Simulation summary

compound	symmetry	system	experiment	theory	result
antimonselite (Sb₂Se₃)	-	-	a = 11.68 Å (300 K, on the paper's own axes)	PBE	cell parameter a 12.853 angstrom; c-axis lattice parameter 11.551 angstrom
BaSr₂Au₂	P2₁/m, No. 11	-	-	r2SCAN	CIELAB lightness L* 81; a* coordinate in CIELAB color space -3; CIE b* 15; chroma (C*_ab) 16
La2Pt4ZnGa3	P-4m2	neutral Pt vacancy (site 2 of 3), 30-atom cell, from the pure elements	-	r2SCAN	formation energy E_f 1.64 eV
Gd3Si2O6Cl5	C2/m	-	-	r2SCAN	V_zz(Si) 3.84 ×10²¹ V/m²; electric field gradient asymmetry η at the silicon nucleus 0.62
tetragonal ZnF₂ (110) on top of cubic ZnS (110)	-	-	-	r2SCAN+rVV10	work of separation (WoS) 0.763 J/m²; minimum atom–atom distance between film and substrate 1.93 angstrom; interface dipole Δ 0.507 eV
V₇Ga	I4/mmm, No. 139	-	-	r2SCAN	plasma frequency 2.94 eV; RMS Fermi velocity 2.50 ×10⁵ m/s; resistivity–mean free path product (ρλ) 15.4 ×10⁻¹⁶ Ω m²; smallest principal plasma frequency 2.28 eV; maximum Drude plasma frequency 3.22 eV; ρλ along the most favorable axis 13.3 ×10⁻¹⁶ Ω m²
La2Pd4SnSi3	P-4m2	-	-	r2SCAN	bare conduction-electron plasma energy E_p 4.75 eV; minimum unscreened plasma energy over polarizations 3.49 eV; first (lowest) plasmon energy 14.20 eV; −ε_1/ε_2 at 633 nm 0.18; total solar absorptance of an opaque surface 41 %; visible light transmittance of a 10 nm film 35 %
CaGa₂Sb₂	R3̄m, No. 166	-	-	r2SCAN+rVV10	imaginary part of the interband dielectric function at 3 eV 19; imaginary part of the interband dielectric function at 5 eV 9.1
mullite-type Bi₂Ga₄O₉	-	-	volume 12.65 Å³/atom (293 K, diffraction)	r2SCAN	average volume per atom 13.0 Å^3/atom
BaZn2	C2/m	-	-	r2SCAN	optical dielectric constant (real part, 633 nm) -3.0; imaginary part of the dielectric function at 633 nm 14
ZnSi7P2	R3m	-	-	HSE06	mass density 2.71 g/cm3; energy relative to competing phases 91 meV per atom
Ba₂LaYS₄	P2/m, No. 10	-	-	r2SCAN+rVV10	bare conduction-electron plasma energy E_p 4.14 eV; minimum unscreened plasma energy over polarizations 4.07 eV; first (lowest) plasmon energy 1.90 eV; width of the transparent region above the plasmon frequency 0.13 eV; total solar absorptance of an opaque surface 52 %; visible light transmittance of a 10 nm film 88 %
(112)-oriented YNi₂B₂C surface	I4/mmm, No. 139	B termination above YNi₂C	-	r2SCAN	azimuthally averaged tensile surface stress 1.9 N/m
Ba5Ta4O15	P-3m1	N on O's site, site 3e at 0.5 0 0, in the growth that favours it most	-	r2SCAN with HSE06 band edges	defect formation energy ΔH_D,q (q = +1, E_F = E_V) 0.84 eV; defect formation energy ΔH_D,q (q = 0, E_F = E_V) 2.09 eV; defect formation energy ΔH_D,q (q = -1, E_F = E_V) 3.68 eV
TiTaCr₄	F4̄3m, No. 216	+1% biaxial strain parallel to (110)	-	MACE-MPA-0 (machine-learned potential)	average volume per atom 13.9 Å^3/atom
Bi2PtTe4	R-3m	-	-	r2SCAN+D4	calculated electronic band gap 0.00 eV
cubic LaMg₃ (110) on top of rhombohedral B₆P (101̄1)	-	-	-	r2SCAN+rVV10	minimum atom–atom distance between film and substrate 2.24 angstrom; interface dipole Δ -1.84 eV
Ag7S5	C2/m	-	-	r2SCAN	shortest Ag–S bond length 2.49 angstrom
HfZrO4	P-4m2	-	-	r2SCAN	VBM shift per unit temperature at 300 K excluding lattice expansion 0.40 meV/K; VBM ZPR (fixed lattice) 254 meV; valence band edge shift at 300 K (fixed lattice) 319 meV
Sr₂Ir₃PtGe₄	P4̄m2, No. 115	-	-	r2SCAN	compression modulus 132 GPa
MgNiCu14	Amm2	-	-	r2SCAN	minimum Cu–Cu interatomic distance 2.50 angstrom; shortest Ni–Cu bond length 2.52 angstrom; shortest Mg–Ni bond length 2.54 angstrom
zincblende GeSi	-	tantalum in an interstitial position, in the growth limit that most favours this defect	-	r2SCAN with HSE06 band edges	formation energy (E_F = E_g/2) 4.83 eV
Ca₂MgCu₄	I4/mcm, No. 140	-	-	r2SCAN	D(E_F) 0.37 per eV per atom
CaTiF₆	Fm3̄m, No. 225	-	-	r2SCAN	electron density-of-states effective mass 24 m_0; 300 K effective density of conduction-band states N_C 3e+21 per cm³; spacing of the two lowest CBs 0.00 eV; effective mass of a hole (m*_h) 5.9 m_0; m*_DOS,h 22 m_0; 300 K effective density of valence-band states N_V 2.5e+21 per cm³
2H delafossite AgAlO₂	-	oxygen-site carbon	-	r2SCAN with HSE06 band edges	zero-phonon line energy E_ZPL for capture of an electron by the defect with charge +1 1.85 eV; Franck–Condon shift for electron capture at charge +1 0.23 eV; mean energy of the phonons coupled to electron capture by a center of charge +1 79 meV; lower bound on the Huang–Rhys factor S for electron capture in charge state +1 2.9; classical ΔE_b for nonradiative electron capture at charge +1 2.83 eV; emission peak energy for radiative electron capture in charge state +1 1.62 eV
Ca2Ir3AuGe4	P-4m2	-	-	r2SCAN	per-atom electron population of the occupied Ir(5d) states 8.2; E_F-referenced center of mass of the occupied Ir 5d partial DOS -2.97 eV; per-atom electron population of the occupied Au(5d) states 9.6; E_F-referenced center of mass of the occupied Au 5d partial DOS -5.67 eV; per-atom electron population of the occupied Ge(4s) states 1.5; E_F-referenced center of mass of the occupied Ge 4s partial DOS -9.41 eV
(101)-oriented Ca₂In₉Ga surface	P4/mmm, No. 123	a half-occupied layer of In termination above In (out of InGa) and 2 In	-	r2SCAN	workfunction 4.05 eV
K3HgI3	R-3	-	-	r2SCAN+rVV10	V_zz(K) -0.44 ×10²¹ V/m²; electric field gradient asymmetry η at the potassium nucleus 0.50; magnitude of e²qQ/h at the K site 0.645 MHz; highest NQR transition frequency for K 0.336 MHz; V_zz(I) -1.45 ×10²¹ V/m²; electric field gradient asymmetry η at the iodine nucleus 0.38
NaMgSb	P4/nmm, No. 129	hole carriers	-	HSE06 with spin–orbit coupling	thermopower at 900 K for a doping level of 1e+18 cm⁻³ 685 uV/K; thermopower at 900 K for a doping level of 1e+19 cm⁻³ 489 uV/K; thermopower at 900 K for a doping level of 1e+20 cm⁻³ 299 uV/K; thermopower at 900 K for a doping level of 1e+21 cm⁻³ 132 uV/K
finnemanite (Pb₅As₃O₉Cl)	-	-	-	r2SCAN	magnitude of e²qQ/h at the Cl site 1.67 MHz; highest NQR transition frequency for Cl 0.834 MHz
Ru₂AlGe	Pmma, No. 51	-	-	r2SCAN	V_zz(Al) 0.49 ×10²¹ V/m²; electric field gradient asymmetry η at the aluminum nucleus 0.33; magnitude of e²qQ/h at the Al site 1.75 MHz; highest NQR transition frequency for Al 0.513 MHz; V_zz(Ge) -1.72 ×10²¹ V/m²; electric field gradient asymmetry η at the germanium nucleus 0.15
Y3HfGa12	P4/mmm	-	-	r2SCAN	Y 4d partial density of states at the Fermi level per eV per Y atom 0.40; Hf 5d partial density of states at the Fermi level per eV per Hf atom 0.54; Ga 4s partial density of states at the Fermi level per eV per Ga atom 0.094; Ga 4p partial density of states at the Fermi level per eV per Ga atom 0.23